Simulation summary

Formula & Symmetry & System & Theory & Remark & Result & measured \\
\hline
Am(BH$_{4}$)$_{2}$ & Fdd2 & - & r²SCAN & - & m$_{e}$* 0.55 m0 & - \\
LiGaSnSe$_{4}$ & I$\bar{4}$ & - & AFQMC on cohesion (against r2SCAN+rVV10) & - & AFQMC correction to the cohesive energy -0.05 eV atom⁻¹ & - \\
Li$_{4}$CrOsO$_{6}$ & C2 & - & r2SCAN+U & - & separation of the two highest valence bands in the VBM spin channel 0.07 eV & - \\
YHf2NiCu2Al3 & Amm2 & - & r²SCAN & - & Y 4d contribution to N(E$_{F}$) in states per eV per Y atom 0.83; Hf 5d contribution to N(E$_{F}$) in states per eV per Hf atom 1.05; Ni 3d contribution to N(E$_{F}$) in states per eV per Ni atom 0.28; Cu 3d contribution to N(E$_{F}$) in states per eV per Cu atom 0.15; Al 3p contribution to N(E$_{F}$) in states per eV per Al atom 0.34 & - \\
Cd$_{2}$TeSe & I$\bar{4}$2d & - & HSE & - & theoretical minimum direct energy gap 1.47 eV; theoretical band gap with SOC 1.26 eV; theoretical lowest direct energy gap with spin–orbit effects 1.26 eV & - \\
WCuAl2 & P4/mmm & - & EAM (force field) & doubtful: it relaxed to a cell whose proportions differ from the given one's by over 8% & lowest ω$_{opt}$(Γ) (< 0 if imaginary) 110.1 cm-1 & - \\
C$_{12}$H$_{11}$Br$_{2}$NO$_{2}$ & P$\bar{1}$ & - & r2SCAN+rVV10 & - & mean net atomic charge of C from Bader analysis 0.24 e; mean net atomic charge of H from Bader analysis 0.08 e; mean net atomic charge of O from Bader analysis -1.19 e; mean net atomic charge of N from Bader analysis -1.28 e; mean net atomic charge of Br from Bader analysis -0.07 e & - \\
MgFeInO$_{4}$ & Imma & - & HSE & - & maximum absolute local magnetic moment on Fe (atomic-sphere integration) 3.90 Bohr magnetons; maximum absolute local magnetic moment on O (atomic-sphere integration) 0.15 Bohr magnetons & - \\
NaEuBO$_{3}$ & C2/m & - & r²SCAN & - & VBM offset between the two spin channels 4.11 eV; energy of the other spin channel's band edge above the conduction band minimum 0.40 eV & - \\
Zr$_{4}$NiRu & I422 & - & r²SCAN & - & ε′(633 nm) -0.28; absorptive part ε$_{2}$ of the complex permittivity for 633 nm light 25 & - \\
C$_{8}$H$_{8}$Cl$_{2}$CoN$_{4}$S$_{2}$ & C2/c & - & r2SCAN+rVV10 & - & m$_{e}$* (DOS) 2.3 m0; effective density of states in the conduction band at 300 K 8.7e+19 cm⁻³; separation between the lowest conduction band and the next one of the same spin 0.00 eV; energy separation to the opposite-spin conduction band minimum 0.27 eV; valence-band hole effective mass 34 m0; valence band DOS mass 10 m0 & - \\
C9H7NO2 & P21 & - & r2SCAN+rVV10 & - & number of electrons in occupied 2p states per N atom 3.4; nitrogen 2p band centre (filled states only, valence band top at zero) -5.05 eV & - \\
Heusler Pd2SnTb & - & - & r²SCAN & - & mean net atomic charge of Tb from Bader analysis 1.60 e; mean net atomic charge of Pd from Bader analysis -0.82 e; mean net atomic charge of Sn from Bader analysis 0.04 e & - \\
MnAlF$_{5}$ & C2/c & at 300 K & r2SCAN+U & - & third-order force as a percentage of the second-order force for classical thermal displacements 17; percentage contribution of four-phonon processes to the scattering of heat-carrying phonons 25; off-diagonal contribution to lattice thermal conductivity in percent 27 & - \\
Cu5S4 & I-42m & (114) surface & r²SCAN & - & surface energy γ 0.54 J/m2 & - \\
monoclinic AgSnO(PO4) & C2/c, #15 & O_i, reservoirs: phases into which the host would decompose & r2SCAN with HSE06 band edges & further charges may be stable & formation energy at the VBM for charge state -1 4.81 eV; formation energy at the VBM for charge state -2 6.96 eV & - \\
CuCrP2S6 & P21/c & - & r2SCAN+rVV10 & - & antiferromagnetic ordering temperature 30 K; mean-field critical temperature 48 K; Weiss temperature θ$_{W}$ 45 K; spin wave (SW) bandwidth W$_{SW}$ 12 meV; maximum magnon velocity 1.0 km/s; minimum magnon velocity v$_{min}$ 0.28 km/s & Néel temperature 32 K (for Cr, of the Cr moments); Cr0.5Cu0.5PS3 (alloy, C2/c): Curie-Weiss temperature 31.5 K \\
chalcopyrite CuInTe$_{2}$ & - & on the r2SCAN+rVV10 structure & mBJ & - & theoretical band gap 0.75 eV & band gap 0.95 eV \\
Mn$_{2}$Ni$_{2}$GeTe & I$\bar{4}$2d & - & r²SCAN & - & magnetization M 1.34 μB per atom & - \\
NaEu$_{2}$Te$_{3}$ & C2/c & - & r2SCAN+rVV10 & - & theoretical E$_{g}$ (insulating spin channel) 2.15 eV & - \\
Ti$_{2}$Mo$_{2}$GeSi & P4mm & on the lattice of Ti2V2GeSi & rev-vdW-DF2 & - & theoretical band gap 0.00 eV & - \\
AcMoO$_{3}$ & Imma & - & r2SCAN+U & - & hole effective mass along [100] 2.7 m0; effective hole mass along the crystallographic c axis 4.6 m0; effective hole mass parallel to b 5.9 m0 & - \\
(0 0 1)-oriented RbAgUS$_{3}$ surface & Cmcm & terminated by RbAgS over S, from the bulk band edges & r2SCAN+rVV10 & - & surface electron affinity 3.29 eV & - \\
RbMn$_{3}$FeO$_{8}$ & Cm & - & HSE & - & theoretical minimum direct energy gap 2.68 eV & - \\